Simulation summary

Heusler YAu2In by r2SCAN -> electron phonon coupling lambda 0.72, three lowest branches share of lambda 63 %, superconducting temperature 1.7 K, superconducting temperature anisotropic 1.8 K, superconducting temperature by McMillan's formula 2.0 K, superconducting temperature by Allen and Dynes formula 2.0 K
C54 titanium disilicide (Fddd, orthorhombic) by r2SCAN -> bulk modulus 149 GPa; vs experiment: bulk modulus 148.9 GPa (single crystal, Hill average of Nakamura's measured elastic constants)
V2Ru5As (Pbam, orthorhombic) by r2SCAN -> colour CIELAB (L*) 85, colour CIELAB (a*) 0.00, colour CIELAB (b*) -1, colour CIELAB (C*) 1
SrAu4Al8Si (I4/mmm, tetragonal) by r2SCAN -> permittivity at 633 nm (ε1) -0.12, permittivity at 633 nm (ε2) 7.3
BaRuSbO6 (P312, trigonal), at 600 K by r2SCAN -> median speed (heat carriers along the best direction) 2.0 km/s, median lifetime (heat carriers along the best direction) 4.4 ps
AlCrNbO6 (P4_2nm, tetragonal) by r²SCAN+U -> site moments (Cr) 1.77 μB
Y6As5S (C2/m, monoclinic), +3% biaxial strain in the (001) plane by r2SCAN -> longest distance from Y to its first shell of neighbours 2.941 Å, strain normal to the (001) plane -2.187 %
K2AgP (Cmcm, orthorhombic) by r²SCAN+rVV10 -> hole mass (along c) 2.5 m_e, hole mass (along b) 2.7 m_e, hole mass (along a) 5.5 m_e
CuCoAlO4 (P4_1, tetragonal) by r²SCAN+U -> energy above hull 31 meV/atom, density 5.40 g/cm³
HfTiO4 (hafnium titanate) (I4_1/a, tetragonal), O self-interstitial (O_i) by r²SCAN with HSE06 band edges -> zero phonon line (hole capture at charge -1) 2.58 eV, relaxation energy (hole capture at charge -1) 1.97 eV
FeSe2 (Pa-3), Fe vacancy by r²SCAN with HSE06 band edges (remark: further charges may be stable) -> unpaired electrons (charge -2) 0.00
CaSnN2 (R-3m, rhombohedral) by r²SCAN+rVV10 -> volume 13.0 Å³/atom
Pt3Tl2 (P63/mmc) by r2SCAN -> volume 19.6 Å³/atom; vs experiment: volume 19.11 Å³/atom (diffraction)
KNaAgP (P2_1/m, monoclinic) by r²SCAN+rVV10 -> hole mass (along b) 0.28 m_e, hole mass (at 16° from the normal to the ab plane) 1.5 m_e, hole mass (at 16° from a) 2.8 m_e
(0001) CoNi surface (R-3m, rhombohedral), slab: large by RPBE -> adsorption energy of C by RPBE 2.15 eV, adsorption energy of O by RPBE 0.02 eV, adsorption energy of C less that of O by RPBE 2.126 eV
GeS2 (germanium disulphide) (Ibam, orthorhombic), at 300 K by r²SCAN+rVV10 -> lattice thermal conductivity (a) 0.85 W/(m K), lattice thermal conductivity (b) 1.1 W/(m K), lattice thermal conductivity (c) 18 W/(m K)